Simulation summary

compound, space group, system, method, remark, result, measured
Cu2 Hg1 Se2 Sn1 Te2, C2, "La incorporated on the Hg sublattice, in the growth environment that most promotes this defect", r²SCAN+rVV10 with HSE06 band edges, -, formation energy with Fermi level in mid gap 1.73 eV, -
Cu1 Pd4 Sc3, R-3m, -, r²SCAN, -, interband ε2 (0.5 eV) 98; interband ε2 (0.75 eV) 30; interband ε2 (1 eV) 14; interband ε2 (1.25 eV) 11; interband ε2 (1.5 eV) 8.5; interband ε2 (2 eV) 8.4, -
Sb2 Se1 Y3, P-3m1, 121Sb Mössbauer spectroscopy, r²SCAN+rVV10, -, isomer shift against InSb (Sb) 1.62 mm/s; quadrupole coupling (Sb) -0.65 mm/s; field gradient Vzz (Sb) 1.49 ×10²¹ V/m²; field gradient's asymmetry (Sb) 0.00, -
Cl1 Cu1 H3 O3 Zn1, P21/m, -, r²SCAN+rVV10, -, rms displacement along one axis at 0 K (Cu) 0.045 Å; rms displacement along one axis at 0 K (Zn) 0.047 Å; rms displacement along one axis at 0 K (O) 0.059 Å; rms displacement along one axis at 0 K (H) 0.138 Å; rms displacement along one axis at 0 K (Cl) 0.062 Å, -
Zr2Co, I4/mcm, -, HSE, -, volume 18.3 Å³ per atom, volume = 18.62 Å³/atom (diffraction)
Sc3CoAl3Si2, P-62m, -, r²SCAN, -, resistivity at 300 K 30.5 μΩ cm, -
monoclinic HfO2, -, complex of interstitial F and interstitial H, HSE, F_i–H_i can rearrange into a lower defect; F_i can rearrange into a lower defect, binding energy (positive if they attract) (F_i(-1) + H_i(+1) → F_i–H_i(0)) 0.70 eV; binding energy (positive if they attract) (F_i(-1) + H_i(-1) → F_i–H_i(-2)) -0.08 eV, -
melt-quenched amorphous SbSe (atomic ratio Sb:Se = 19:81), -, -, r²SCAN+D3, a learned potential made the glass, calculated gap without tail states 1.12 eV, -
MgGa2SnN4, I-42m, -, r²SCAN+SOC, -, "undoped Seebeck coefficient (a, 900 K) -650 μV/K; undoped Seebeck coefficient (c, 900 K) -652 μV/K", -
NbMoS3, P21/m, -, r²SCAN, -, field gradient Vzz (Nb) -3.14 ×10²¹ V/m²; field gradient's asymmetry (Nb) 0.27; quadrupole coupling size (Nb) 24.3 MHz; highest NQR line (Nb) 4.02 MHz; field gradient Vzz (Mo) -9.43 ×10²¹ V/m²; field gradient's asymmetry (Mo) 0.14, -
BaAg4Se3, Cmcm, -, r²SCAN, -, elastic constant (C44) 8.7 GPa; elastic constant (C55) 1.7 GPa; elastic constant (C66) 11.4 GPa, -
Ag3 Sb1, Pmmn, -, r²SCAN, without LO-TO splitting, top optical phonon 135 cm⁻¹, -
Mg2 Ni3 Si1, R-3m, "neutral Mg vacancy, 24-atom supercell", r²SCAN, -, density of states within about 0.4 eV of the Fermi level 0.487 states/eV per atom, -
diamond (C), -, complex of a substitutional N atom and a substitutional Sn atom, r²SCAN, -, "lowest energy found relative to the nearest pair (charge +1, 2.52 Å apart) 1.65 eV; lowest energy found relative to the nearest pair (charge +1, 2.95 Å apart) 1.62 eV; lowest energy found relative to the nearest pair (charge +1, 3.56 Å apart) 1.63 eV", -
Eu1 Sn1 Yb1, P63/mmc, -, r²SCAN, -, magnetisation 0.91 T; spin polarisation at Fermi level 88 %, -
B20 MnSi, -, -, r²SCAN, -, density 5.827 g/cm³; mean distance to the nearest neighbour 2.321 Å; lattice constant a 4.557 Å; mean distance from the Mn site to its 13 nearest neighbours 2.607 Å, "density = 5.9 g/cm³ (cubic), a = 4.557 Å (cubic)"
As1 Ba1 P1 Rh2, I4mm, -, r²SCAN, "metallic, and in good metals electrons carry most of the heat", electronic thermal conductivity by Wiedemann Franz at 300 K 18 W/(m K); bulk over shear modulus 1.92; longitudinal sound speed 4.54 km/s; transverse sound speed 2.52 km/s; mean sound speed 2.80 km/s; Debye temperature 304 K; minimum lattice thermal conductivity 0.71 W/(m K), -
Au3 Ga1 Th2, Pmm2, -, r²SCAN, -, energy of formation -0.77 eV per atom, -
CaFeSi2O6, C2/c, -, "B3LYP, Reuss's bound, as under hydrostatic pressure", -, bulk modulus 86 GPa, "bulk modulus = 117 GPa (hedenbergite, single crystal, 298 K, X-ray diffraction)"
Ge3 Zr1, Pmma, -, r²SCAN, -, density 6.63 g/cm³; energy above competing phases 44 meV/atom; cohesive energy 4.76 eV/atom; states at Fermi level 0.21 per eV per atom, -
Y2MgVO6, P21/c, "(001) surface, ending in 0.5 O (out of 2 O) over Y2O2, 2 O, MgV, 2 O, Y2O2, 2 O and MgV, from the bulk band edges", HSE, -, surface ionization energy 5.92 eV, -
Ge1 In2 Te1, I-42d, under biaxial strain of +0.8% in the (001) plane, GGA-PBEsol, without LO-TO splitting, top optical phonon 235 cm⁻¹, -
P1 Rh1 Se1, Pca21, -, r²SCAN, -, mean Bader basin volume (Rh) 15.4 Å³; mean Bader basin volume (P) 15.1 Å³; mean Bader basin volume (Se) 19.2 Å³, -
Ba1 Ca1 Ga1 Ir1, R3m, -, TM, -, density of states within about 0.2 eV of the Fermi level 0.835 states/eV per atom, -